As measured, SrSb2O6 (P-31m) has a band gap of 5.0 eV (powder, optical).
Q: What does HSE give for PbSb2O6-type SrSb₂O₆?
A: The theoretical band gap is 4.83 eV.

Task: estimate the vdW-DF result for tetragonal ZrIr₂Au (P4/mmm) (ε_[001] = +1%, uniaxial).
Answer: theoretical band gap 0.00 eV